tetragonal Ag2MgSe4Sn (P-42m, tetragonal), on the lattice of MgAg2SnS4 by r2SCAN (remark: without LO-TO splitting) → maximum zone-center phonon frequency (no LO-TO splitting) 359 cm^-1
zinc-blende InP (F-43m) by PBE0 (remark: without LO-TO splitting) → maximum zone-center phonon frequency (no LO-TO splitting) 302 cm^-1; vs measured: highest zone-centre phonon = 306.9 cm⁻¹ (zinc blende (B3), confocal micro-Raman)